DFT results

compound	space group	system	theory	remark	result	measured
P-4m2 InGaSb2(100) [zincblende (110)] on Fm-3m PbSe(100)	-	-	r²SCAN+rVV10	-	work of separation 0.50 J m-2; shortest film–substrate distance 2.77 Å	-
CuPZn	#156	-	DFT (r2SCAN)	-	L* value 72; CIELAB red-green coordinate a* 0.00; color parameter b* -1; C*$_{ab}$ 1	-
Mg4SSe3	Amm2	-	hybrid DFT (HSE06)	-	longest Se bond length in the first coordination shell 2.581 Å	-
MoO$_{3}$	#62	conduction electrons	HSE06 + spin-orbit coupling	-	Seebeck coefficient (1e+18 cm⁻³ doping, 300 K) -605 uV/K; Seebeck coefficient (1e+19 cm⁻³ doping, 300 K) -409 uV/K; Seebeck coefficient (1e+20 cm⁻³ doping, 300 K) -224 uV/K; Seebeck coefficient (1e+21 cm⁻³ doping, 300 K) -58 uV/K	-
BiS2	C2/m	-	GW (G0W0 from r²SCAN)	-	calculated E$_{g}$ 1.88 eV	BiS2 (monoclinic high-pressure phase, C2/m): band gap = 1.1 eV (powder, UV-Vis-NIR spectroscopy)
C$_{8}$H$_{10}$I$_{2}$	#15	-	r²SCAN+rVV10	-	formation energy relative to the convex hull 180 meV per atom; crystal binding energy relative to isolated atoms 4.38 eV atom⁻¹; density ρ 2.46 g/cm3; formation energy with SOC 0.021 eV atom⁻¹	-
orthorhombic Si$_{2}$N$_{2}$O(110) with a cubic CdF$_{2}$(110) overlayer, lattice match 2	-	-	r²SCAN+rVV10 with HSE06 band edges	-	VBO (CdF$_{2}$ − Si$_{2}$N$_{2}$O) -2.59 eV; CBO (CdF$_{2}$ − Si$_{2}$N$_{2}$O) -4.02 eV	-
In(IO$_{3}$)$_{2}$(OH)·H$_{2}$O	#2	-	r²SCAN+rVV10	-	formation energy per atom -0.87 eV atom⁻¹	-
amorphous SiO2	-	Si on O's site, mean over sites	hybrid DFT (HSE06)	this method missed its lab check; a learned potential made the glass; HSE06 spreads holes too much in silica; often inside a band	vertical CTL (0 → -1) vs. VBM 7.66 eV; vertical CTL (0 → -1) depth from the CBM -0.16 eV; vertical CTL (-1 → -2) vs. VBM 8.42 eV; vertical CTL (-1 → -2) depth from the CBM -0.93 eV	-
F$_{6}$GeInTl	#156	-	DFT (r2SCAN)	-	average net Bader charge per Tl atom 0.91 e; average net Bader charge per In atom 0.97 e; average net Bader charge per Ge atom 2.78 e; average net Bader charge per F atom -0.78 e	-
AgAlSe$_{4}$Sn	#82	evaluated at temperature T = 300 K	r²SCAN+rVV10	-	ω at 50% κ$_{ph}$ accumulation 24 cm-1; ω at 90% κ$_{ph}$ accumulation 62 cm-1	-
Al$_{2}$BFe$_{6}$	#225	-	DFT (r2SCAN)	-	Fe local moment 2.43 μB; Al local moment -0.14 μB; B local moment -0.23 μB	-